| Formula | Space group | Case | experimental value | Method | Result |
|---|---|---|---|---|---|
| AgV$_{2}$(PO$_{4}$)(P$_{2}$O$_{7}$) | #15 | - | - | r²SCAN+U | hydrostatic pressure coefficient of the energy gap -0.9 meV/GPa; computed band gap volume deformation potential 0.10 eV; computed derivative of the smallest direct gap with respect to ln V 0.10 eV; relative change in magnetic moment per unit volumetric strain, (dM/M)/(dV/V) 0.09; bulk modulus 105 GPa |
| AgCu$_{4}$F$_{7}$ | #44 | - | - | r²SCAN | electron DOS effective mass 12 mₑ; effective density of states in the conduction band at 300 K 9.9e+20 cm^-3; separation between the lowest conduction band and the next one of the same spin 0.00 eV; hole effective mass m$_{p}$* 6.3 mₑ; hole density-of-states effective mass 7.3 mₑ; 300 K effective density of valence-band states N$_{V}$ 5e+20 cm^-3 |
| In$_{3}$SbSe$_{6}$ | #12 | - | - | r²SCAN | electronic part of the relative permittivity at the r²SCAN level 9.68 |
| tantalum(II) oxide (TaO) | #119 | in the unit cell of VO | - | r²SCAN+SOC | density of states within about 0.4 eV of the Fermi energy 0.792 states/eV per atom |
| HfN | P63/mmc | - | HfN (Fm-3m): Poisson's ratio = 0.28 (sound velocity), density = 14 g/cm³, bulk modulus = 260 GPa; HfN (cubic, Fm-3m): shear modulus = 202 GPa; HfN (rock salt, Fm-3m): Young's modulus = 498 GPa (orientation average from single-crystal elastic constants) | r²SCAN | G 190 GPa; modulus of elasticity 464 GPa; Poisson ratio 0.22; mass density 13.7 g/cc; bulk modulus 274 GPa; elastic anisotropy (universal index) 0.01 |
| CaMg$_{2}$Pd$_{2}$Sn$_{2}$ | #166 | - | - | r²SCAN | enthalpy of formation -0.58 eV per atom |
| Ca$_{3}$Pt$_{2}$Au | #123 | - | - | GGA-PBEsol | computed VBM–CBM gap 0.00 eV |
| Ba2SrCaS4 | P2/m | - | - | r²SCAN+rVV10 | phonon cutoff frequency 292 cm^-1; highest long-wavelength LO phonon frequency ω$_{LO}$ 292 cm^-1; mean phonon frequency 155 cm^-1; Debye temperature θ$_{D}$ from the average phonon frequency 297 K; width of the largest phonon bandgap 0 cm^-1; zero-point energy 28.8 meV/atom |